Task: estimate the DFT-r2SCAN result for Co3CdN(110) surface (Pm-3m) (top layer half a layer of Co, then CoCdN).
Answer: workfunction 4.5 eV

Q: What does r²SCAN+SOC give for the point defect Ru_{Rh}× in TaRu2Rh (P4/mmm) (supercell size: 32 atoms, reference: pure elements)?
A: The E_form is 0.6 eV.

Q: What does DFT-r2SCAN give for a dilute La dopant in Ti3SiN2 (P6_3/mmc) (remark: it replaces Ti)?
A: The dissolution energy at saturation is 3.67 eV and the ΔV is 16.7 Å³ per solute atom.

Q: What does DFT-r2SCAN give for the 99Ru Mössbauer spectrum of La5RuSn2 (Pbam)?
A: The Ru Mössbauer isomer shift with respect to ruthenium metal is 0.29 mm/s, the signed quadrupole coupling constant (QCC) of Ru is 1.26 mm/s, the main component V_zz of the EFG tensor at Ru is 16.3 ×10²¹ V/m² and the η_Q(Ru) is 0.38.

Q: What does DFT-r2SCAN give for La8PdAu2 (C2/m)?
A: The gold 5d occupation number per atom is 9.4 and the Au 5d-band center vs. E_F (occupied states) is -4.98 eV.

Task: estimate the DFT-r2SCAN result for Zr4AgSi4 (C2/m).
Answer: small-sphere absorption in water over the 400–700 nm range 14 μm²/μm³ and small-sphere absorption in water over the 700–1350 nm range 4.8 μm²/μm³

Task: estimate the DFT-r2SCAN result for BaCaAl (I4mm).
Answer: first-neighbor distance r(Ca–Al) 3.22 angstrom and first-neighbor distance r(Ba–Al) 3.57 angstrom

Task: estimate the MACE-MPA-0 (machine-learned potential) result for MoFe2B4 (Immm) ((001)-plane biaxial strain: -1%).
Answer: mean atomic volume 8 Å^3/atom
In experiments on unstrained MoFe2B4 (Immm), the volume is 8.47 Å³/atom (diffraction).

Task: estimate the DFT-HSE06 result for the point defect Al_{Mg} in MgHgSn2P4 (I-4).
Answer: (0/+) CTL above the VBM 1.35 eV and (0/+) CTL below the CBM 0.00 eV

Task: estimate the r²SCAN with spin–orbit coupling result for conduction-band electrons in MgHf2O5 (Cmcm).
Answer: thermopower S with 1e+18 carriers/cm³ at 300 K -469 μV/K, thermopower S with 1e+19 carriers/cm³ at 300 K -284 μV/K, thermopower S with 1e+20 carriers/cm³ at 300 K -158 μV/K and thermopower S with 1e+21 carriers/cm³ at 300 K -59 μV/K

Task: estimate the r²SCAN+rVV10 result for the point defect V_{Tl}× in Tl10Hg3Cl16 (I4/m) (Wyckoff position 16i (0.13, 0.34, 0.41), Tl-rich limit).
Answer: E_form 2.8 eV

Task: estimate the DFT-r2SCAN result for TbOsGa3(110) surface (Pm-3m) (top layer 2 Ga, then Tb2Os2).
Answer: workfunction 4.3 eV

Task: estimate the DFT-r2SCAN result for Mg3Rh7P4 (C2/m).
Answer: formation energy per atom -0.8 eV per atom

Q: What does r²SCAN+rVV10 give for Cs3In2Cl9 (R-3c)?
A: The avg. Bader charge (Cs) is 0.88 e, the avg. Bader charge (In) is 1.73 e and the avg. Bader charge (Cl) is -0.68 e.

Q: What does DFT-r2SCAN give for YAgInSn (Pmmm)?
A: The stiffness coefficient c44 is 36.4 GPa, the stiffness coefficient c55 is 44.4 GPa and the stiffness coefficient c66 is 47.1 GPa.

Q: What does WC give for HfCo4Ga3 (I4/mmm) (remark: doubtful: it includes the strain energy of another functional's geometry)?
A: The formation energy per atom is -0.4 eV per atom.

Task: estimate the r²SCAN with spin–orbit coupling result for holes in Mg3TiO2(BO3)2 (Pmc21) (remark: The holes are so heavy that they may hop rather than move in bands, which the calculation assumes).
Answer: thermopower S with 1e+18 carriers/cm³ at 900 K 852 μV/K, thermopower S with 1e+19 carriers/cm³ at 900 K 654 μV/K, thermopower S with 1e+20 carriers/cm³ at 900 K 455 μV/K and thermopower S with 1e+21 carriers/cm³ at 900 K 254 μV/K

Q: What does r²SCAN+U ΔSCF, scaled to measurement give for BaCaSiO4 (P3m1) (remark: in a strongly distorted host)?
A: The estimated lowest 4f→5d absorption energy of Ce³⁺ is 3.27 eV.

Q: What does DFT-r2SCAN give for beta-Na2CuP2O7?
A: The bulk-to-shear modulus ratio is 1.78, the v_l is 5.24 km/s, the v_t is 2.97 km/s, the Debye sound velocity v_D is 3.30 km/s, the characteristic Debye temperature Θ is 422 K and the amorphous limit of the lattice thermal conductivity is 1.1 W/(m K).

Q: What does DFT-r2SCAN give for TiAuIn (P6_3/mmc)?
A: The titanium 3d density of states at the Fermi energy per eV per titanium atom is 0.94, the gold 5d density of states at the Fermi energy per eV per gold atom is 0.11, the indium 5s density of states at the Fermi energy per eV per indium atom is 0.022 and the indium 5p density of states at the Fermi energy per eV per indium atom is 0.15.

Q: What does DFT-r2SCAN give for Na6CdO4 (P42/nmc) (at 300 K)?
A: The frequency at which the normalised accumulated lattice thermal conductivity reaches 50% is 49 cm⁻¹ and the frequency at which the normalised accumulated lattice thermal conductivity reaches 90% is 171 cm⁻¹.

Task: estimate the r²SCAN with spin–orbit coupling result for electrons in KAs4O6Br (P6/mmm).
Answer: largest ratio of power factor to scattering time at 300 K 20 ×10¹⁰ W/(m K² s), largest ratio of power factor to scattering time at 600 K 52 ×10¹⁰ W/(m K² s) and largest ratio of power factor to scattering time at 900 K 75 ×10¹⁰ W/(m K² s)

Task: estimate the HSE06+D3(BJ) result for the point defect V_{H}× in BaP2O4H4 (Ccce) (supercell size: 44 atoms, reference: pure elements) (remark: doubtful: it includes the strain energy of another functional's geometry).
Answer: E_form 1.6 eV

Q: What does DFT-r2SCAN give for the point defect V_{Ag}× in Ag2HgSiSe4 (Pmn2_1)?
A: The vacancy-induced change in total magnetic moment is 0.00 μ_B.

Q: What does DFT-r2SCAN give for Pb3Zr2TiO9 (P3m1)?
A: The maximum polar LO phonon wavenumber is 794 cm⁻¹.

Q: What does r²SCAN+rVV10 shifted to the HSE06 gap give for KAgBeBr4 (P2_1/m)?
A: The refractive index along the b axis at 589 nm is 1.86, the index of refraction at 589 nm for light polarized 45° from the c-axis is 1.87 and the principal refractive index at 589 nm (28° from a) is 1.90.

Q: What does DFT-r2SCAN give for Co4Au2Si7 (C2/m)?
A: The imaginary part of the interband dielectric function at 0.5 eV is 59, the imaginary part of the interband dielectric function at 0.75 eV is 26, the imaginary part of the interband dielectric function at 1 eV is 18, the imaginary part of the interband dielectric function at 1.25 eV is 14, the imaginary part of the interband dielectric function at 1.5 eV is 16 and the imaginary part of the interband dielectric function at 2 eV is 17.

Task: estimate the DFT-r2SCAN result for YNbO2(SeO3)2 (Cmce).
Answer: mean atomic volume 14 Å^3/atom

Task: estimate the vdW-DF-cx result for the point defect Bi_{Se} (site 1 of 2) in SnGe4Se2Te3 (R3m) (1 out of 8) (remark: doubtful: it includes the strain energy of another functional's geometry).
Answer: energy of substitution 1.1 eV

Task: estimate the PET-OMAD-S (machine-learned potential) result for ZnAl2SnSb4 (I-42m).
Answer: C44 32.43 GPa, ν_VRH 0.273, polycrystalline longitudinal sound velocity 3.963 km/s, polycrystalline transverse sound velocity 2.214 km/s and θ_D from elastic constants 236.1 K

Q: What does r²SCAN+U give for ZnNiGe2O6 (P2_1/c)?
A: The zinc 3d occupation number per atom is 9.9, the centre of gravity of the occupied Zn 3d states with respect to the top of the valence band is -4.34 eV, the nickel 3d occupation number per atom is 8.2, the centre of gravity of the occupied Ni 3d states with respect to the top of the valence band is -2.23 eV, the germanium 4s occupation number per atom is 0.5 and the centre of gravity of the occupied Ge 4s states with respect to the top of the valence band is -7.85 eV.

Q: What does DFT-r2SCAN give for ScCo3B2 (P6/mmm)?
A: The Weiss constant θ is 78 K.